First-principles data

1. amorphous Ca2Ga2O5 on 4H-SiC: r2SCAN with hybrid band edges (remark: a learned potential made the glass) hole barrier 2.965 eV
2. cubic Sn2Sc6O in Fm-3m, (111) surface plane, outermost layer O, subsurface Sc3Sn: r²SCAN work function 3.6 eV
3. hexagonal BiCuMg14 in P-6m2: r²SCAN mean Bader basin volume (Mg) 13.0 Å³, mean Bader basin volume (Cu) 43.8 Å³, mean Bader basin volume (Bi) 51.5 Å³
4. monoclinic Zn3O9S2 in P2_1/m, substitutional Mg on the Zn site (MgZn), site 2e, (x, y, z) = (0.17, 0.25, 0.78), μ limit with the lowest defect E_form: r2SCAN with HSE06 band edges formation energy with Fermi level in mid gap 0.08 eV
5. monoclinic Cu2CeSr2Se5 in C2/m: r2SCAN+SOC valence spin splitting 0.00 meV, valence spin splitting coefficient α 0.00 eV Å, conduction spin splitting 0.00 meV, conduction spin splitting coefficient α 0.00 eV Å
6. SrHfPb2O6 in F-43m, on the lattice of CaHfPb2O6: GGA-PBEsol median energy of the optical transitions 6.237 eV
7. trigonal Ca2BaTe3 in P-3m1, T/K = 300: r2SCAN+rVV10 frequency below which heat is carried (50%) 49 cm-1, frequency below which heat is carried (90%) 90 cm-1
8. trigonal CdMg2O3 in P-3m1, substitutional N on the O site (NO), Wyckoff 2d, x = 1/3, y = 2/3, z = 0.81: r2SCAN with HSE06 band edges unpaired electrons (charge +1) 2, unpaired electrons (charge 0) 1, unpaired electrons (charge -1) 0.00
9. monoclinic TlGe3SbTe5 in Cm: HSE theoretical least direct gap 0.45 eV
10. orthorhombic Ga3Au8 in Cmmm: r²SCAN states at Fermi level with spin-orbit coupling 0.32 per eV per atom
11. monoclinic Pt5Se4(001)/hexagonal NbAu2(10-10) junction: r2SCAN+rVV10 work of separation 3.07 J/m², shortest distance across 2.51 Å, contact potential 1.29 eV
12. tetragonal SnGa3Rh4Ca2 in P-4m2: r²SCAN interband ε2 (3 eV) 7.6, interband ε2 (5 eV) 4.6
13. orthorhombic BeCdSe2 in Pmn2_1: r²SCAN mean longitudinal polar phonon 34 meV
14. monoclinic ordered In2.5Ga0.5NAs2 in Cm, -2% (010) biaxial strain: GGA-PBEsol volume 22 Å³/atom
15. hexagonal Sn3Co2RuSc3 in P-62m, substitutional In on the Sn site (InSn), 1 out of 9: HSE density of states within about 0.4 eV of the Fermi level 0.276 states/eV per atom, spin polarisation near the Fermi level -11.58 %, net spin moment of the cell 7.366 μB, largest spin moment on one atom 1.807 μB
16. hexagonal MoS2 in P-6m2: rev-vdW-DF2 volume 20 Å³/atom; vs experiment: MoS2 (R3m): volume = 17.73 Å³/atom (diffraction)
17. rhombohedral CrCoF6 in R-3, at the lattice parameters of CoWF6: PET-OMat-S (machine-learned potential) lowest optical phonon at the zone centre (negative if imaginary) -44.02 cm⁻¹
18. trigonal TaRuBaO6 in P312: r²SCAN electron density of states mass 6.0 m_e, effective density of conduction states at 300 K 3.7e+20 per cm³, distance to the next conduction band of its spin 0.05 eV, hole mass 8.6 m_e, hole density of states mass 12 m_e, effective density of valence states at 300 K 1e+21 per cm³
19. hexagonal MoO3 in P6/mmm: r2SCAN+rVV10 density of states within about 0.2 eV of the Fermi level 0.153 states/eV per atom, mean Fermi velocity 5.973 10⁵ m/s
20. CaLa2GeN in P4/mmm: r²SCAN resistivity times mean free path along worst axis 24.8 ×10⁻¹⁶ Ω m²
21. orthorhombic Zn4Y3Si4 in Immm: r²SCAN shear modulus 63.5 GPa, Young's modulus 156 GPa, Poisson ratio 0.23, density 5.28 g/cm³, hydrostatic bulk modulus 94.2 GPa, universal anisotropy index 0.08
22. MgV2O6 in Amm2: GGA-PBEsol theoretical band gap 1.9 eV
23. monoclinic Ir5Mo in C2/m, (010) surface plane, film thickness 7.7 Å: HSE (remark: doubtful: it includes the strain energy of another functional's geometry) surface energy 3.5 J/m2
24. Sn7GeAs8Se8 in P2, at 2 GPa: HSE06+D3(BJ) theoretical smallest direct gap 1.959 eV